{"compound": "HgSO3F", "space_group": "P-1, #2", "method": "HSE06", "calculated energy band gap [eV]": 4.8}
{"compound": "Zn(IO3)2 (zinc iodate)", "space_group": "P21, #4", "experiment": "optical gap 3.9 eV (at room temperature, by optical absorption)", "method": "HSE06", "calculated energy band gap [eV]": 4.8}
{"compound": "perovskite potassium trifluorozincate", "system": "at p = 3 GPa", "method": "PBE0@PBE", "calculated energy band gap [eV]": 7.3}
{"compound": "ordered AlSe0.5S0.5", "space_group": "R3m, #160", "method": "LDA", "calculated energy band gap [eV]": 1.1}
{"compound": "MgZn2O3", "space_group": "P3m1, #156", "system": "+1.5% axial strain in the [0001] direction", "experiment": "MgZn2O3 (alloy, P63mc): band gap 3.99 eV (film, optical transmission)", "method": "PBE+U", "calculated energy band gap [eV]": 2.1}
{"compound": "PtBrCl", "space_group": "P21/c", "method": "HSE06+D3", "calculated energy band gap [eV]": 2.7}
{"compound": "SnSi2", "space_group": "I-4m2, #119", "method": "r2SCAN", "calculated energy band gap [eV]": 0.4}
{"compound": "LiBa2TcO6", "space_group": "Fm-3m", "method": "HSE06", "calculated energy band gap [eV]": 2.3}